Simulation summary

ullmannite-type IrSbSe (P213)
functional: HSE
calculated Eg (direct): 2.06 eV

6R-PbI2 (R-3m)
functional: HSE
calculated Eg (direct): 2.94 eV
experiment: PbI2 (P-3m1): band gap 2.32 eV (298 K, direct)

In3PH2Te3 (P1)
functional: HSE
calculated Eg (direct): 2.56 eV

Cs4SnF6 (Imm2)
functional: HSE
calculated Eg (direct): 4.99 eV

Th2AsON (P3m1)
functional: HSE
calculated Eg (direct): 1.70 eV
calculated Eg (with SOC): 1.35 eV
crystallographic density Dx: 9.59 g/cm³
signed distance to the hull of all other phases (positive above): -14 meV atom⁻¹

ZrTiO4 (Pnc2)
functional: GGA-PBEsol
calculated Eg (direct): 3.18 eV
experiment: ZrTiO4 (alloy, Pbcn): band gap 3.65 eV (diffuse reflectance at room temperature)

Ac2Hf3O9 (P-3c1)
functional: HSE
calculated Eg (direct): 5.59 eV
calculated Eg (with SOC): 5.53 eV

6H-SrMnO3
functional: r²SCAN+U
calculated Eg (direct): 1.86 eV
experiment: SrMnO3 (4H hexagonal perovskite, P63/mmc): band gap 2.5 eV (film, UV-Vis transmission)

Cs2AuI (R-3m)
functional: HSE
calculated Eg (direct): 3.66 eV
crystallographic density Dx: 4.46 g/cm³
signed distance to the hull of all other phases (positive above): 9 meV atom⁻¹

TlSbI4 (P21)
functional: HSE06+D3
calculated Eg (direct): 2.40 eV
calculated Eg (with SOC): 1.97 eV
crystallographic density Dx: 5.73 g/cm³
signed distance to the hull of all other phases (positive above): 75 meV atom⁻¹

BaPb(BO3)2 (R-3)
functional: r²SCAN
calculated Eg (direct): 3.00 eV

Tl3CdSbO5 (P-1)
functional: HSE
calculated Eg (direct): 2.48 eV

MgZn(SeCN)4 (P-1)
functional: r²SCAN
calculated Eg (direct): 3.44 eV

CsLiHfF6 (P312)
functional: r²SCAN
calculated Eg (direct): 7.92 eV

Hg2SbF7 (P2/m)
functional: HSE
calculated Eg (direct): 3.03 eV

LuBiCl6 (Pmn21)
functional: r²SCAN+rVV10
calculated Eg (direct): 3.72 eV